Computed values

Ga$_2$Cu$_2$Zr (I4/mmm)
functional: DFT (r2SCAN)
D(E) averaged from about 0.2 eV below to about 0.2 eV above E$_F$: 0.387 states/eV per atom

Hf3Nb (Cmcm)
functional: DFT (LDA)
remark: doubtful
D(E) averaged from about 0.2 eV below to about 0.2 eV above E$_F$: 1.022 states/eV per atom

WNbC (P4/nmm)
functional: DFT-PBEsol
D(E) averaged from about 0.2 eV below to about 0.2 eV above E$_F$: 0.497 states/eV per atom
Hill-averaged shear modulus G$_H$: 157.9 GPa
E$_{VRH}$: 402.2 GPa
elastic modulus C$_{11}$: 474.0 GPa
elastic modulus C$_{12}$: 197.5 GPa
elastic modulus C$_{13}$: 193.3 GPa

AuMoZrHf (P4mm)
functional: optB86b-vdW
D(E) averaged from about 0.2 eV below to about 0.2 eV above E$_F$: 0.758 states/eV per atom
average v$_F$: 4.123 10⁵ m/s

MgRhCuIn (Pmmm)
functional: hybrid DFT (HSE06)
D(E) averaged from about 0.2 eV below to about 0.2 eV above E$_F$: 0.341 states/eV per atom
average v$_F$: 8.258 10⁵ m/s

HFeOSe (Pm), -3% biaxial strain in the (010) plane, other dimensions held
functional: DFT (r2SCAN)
D(E) averaged from about 0.2 eV below to about 0.2 eV above E$_F$: 0.198 states/eV per atom
largest local spin magnetic moment μ$_{spin}$: 3.813 μB
total energy per atom referenced to zero strain: 8.082 meV/atom
average in-plane stress (tensile positive): -3.210 GPa

Hf2Ru (P4/mmm), (101) surface, 12.3 Å film
functional: hybrid DFT (HSE06)
D(E) averaged from about 0.2 eV below to about 0.2 eV above E$_F$: 0.548 states/eV per atom

BiTi$_2$Sb$_3$ (Fmm2), +0.5% biaxial strain in the (001) plane
functional: hybrid DFT (HSE06)
D(E) averaged from about 0.2 eV below to about 0.2 eV above E$_F$: 0.190 states/eV per atom

IrTiSc (P$\bar{6}$2m)
functional: DFT-PBEsol
D(E) averaged from about 0.2 eV below to about 0.2 eV above E$_F$: 1.221 states/eV per atom
Hill-averaged shear modulus G$_H$: 33.72 GPa
E$_{VRH}$: 93.84 GPa
elastic modulus C$_{11}$: 190.6 GPa
elastic modulus C$_{12}$: 137.8 GPa
elastic modulus C$_{13}$: 110.8 GPa

MoTiSi$_4$ (C2/m)
functional: WC
D(E) averaged from about 0.2 eV below to about 0.2 eV above E$_F$: 0.331 states/eV per atom

Bi$_2$Ga$_7$ (P$\bar{3}$1m)
functional: HLE17
D(E) averaged from about 0.2 eV below to about 0.2 eV above E$_F$: 0.475 states/eV per atom

BaPdGa, (110) film, about 10 Å thick (on the ordered crystal's own axes)
functional: HISS
D(E) averaged from about 0.2 eV below to about 0.2 eV above E$_F$: 0.524 states/eV per atom

Au$_2$VNb$_2$ (I4/mmm)
functional: r2SCAN+SOC
D(E) averaged from about 0.2 eV below to about 0.2 eV above E$_F$: 0.743 states/eV per atom

ReW$_2$SSe$_5$ (Cm), -1.5% biaxial strain in the (001) plane
functional: r2SCAN+D3(BJ)
D(E) averaged from about 0.2 eV below to about 0.2 eV above E$_F$: 0.381 states/eV per atom
total energy per atom referenced to zero strain: 4.654 meV/atom
average in-plane stress (tensile positive): -2.762 GPa

Pd2Se3 (R-3m)
functional: r2SCAN+rVV10
D(E) averaged from about 0.2 eV below to about 0.2 eV above E$_F$: 0.521 states/eV per atom

FeLaO$_3$ (Imma), +1.6% biaxial strain in the (001) plane, other dimensions held
functional: DFT (r2SCAN)
D(E) averaged from about 0.2 eV below to about 0.2 eV above E$_F$: 0.110 states/eV per atom
spin polarization P close to the Fermi level: -39.21 %
largest local spin magnetic moment μ$_{spin}$: 4.075 μB
total energy per atom referenced to zero strain: 6.449 meV/atom
average in-plane stress (tensile positive): 5.361 GPa
experimental value: unstrained FeLaO3 (Pnma): ordered moment 4 μB (for Fe, 290 K, neutron powder diffraction)